formula & space group & case & functional & result & measured \\
\hline
Cl$_{6}$TcTl$_{2}$ & Fm$\bar{3}$m, #225 & - & time-dependent r²SCAN & main EELS peak energy (TDDFT) 21.6 eV & - \\
YAg2Zn & Cmcm & - & r²SCAN & R at λ = 450 nm 55 %; R at λ = 550 nm 69 %; R at λ = 633 nm 73 %; R at λ = 650 nm 74 % & - \\
inverse perovskite Ba$_{3}$OPb & - & - & HSE & calculated SOC-corrected band gap 0.00 eV & - \\
ZnV3O(PO4)3 & P21 & - & r²SCAN+U shifted to the HSE06 gap & static refractive index n(0) 1.83; optical dielectric constant 3.34; refractive index n (λ = 589 nm) 1.94; birefringence in the long-wavelength limit 0.094; birefringence at a wavelength of 589 nm 0.214; lowest photon energy with direct absorption coefficient α$_{dir}$ ≥ 1 μm⁻¹ 2.32 eV & - \\
gaspéite (CNiO$_{3}$) & - & - & rev-vdW-DF2 & atomic volume 9 Å^3/atom & volume = 8.98 Å³/atom (diffraction) \\
Sr3CuO4F & P4/mbm & - & r²SCAN+U & atomic volume 14 Å^3/atom & - \\
BiO$_{4}$Pb$_{2}$Tl & Pmn2$_{1}$, #31 & light: 405, lifetime: 1, gap: HSE06, bands: semilocal & AMSET (on r²SCAN's bands) & electron mobility in the cell 47.6 cm² V⁻¹ s⁻¹; hole mobility in the cell 3.7 cm² V⁻¹ s⁻¹ & - \\
N$_{4}$Sc$_{3}$Zr & Cmmm, #65 & - & r²SCAN & real part of the dielectric function at 633 nm 1.5; dielectric loss factor ε″ at 633 nm wavelength 0.40 & - \\